Measured properties

Ce4As3 (anti-Th3P4 type, I-43d, 28 atoms per cell) by measurement -> unit cell volume 742 Å³, or 26.50 Å³ per atom
TiOs (B2, Pm-3m, Z = 1) by measurement -> unit cell volume 29.25 Å³, or 14.62 Å³ per atom
Ca2B5H2ClO10 (P1, Z = 3, diffraction) by measurement -> unit cell volume 614.8 Å³, or 10.25 Å³ per atom
GdPd3 (Pm-3m, 4 atoms per cell, 304 K, X-ray diffraction) by measurement -> unit cell volume 68.17 Å³, or 17.04 Å³ per atom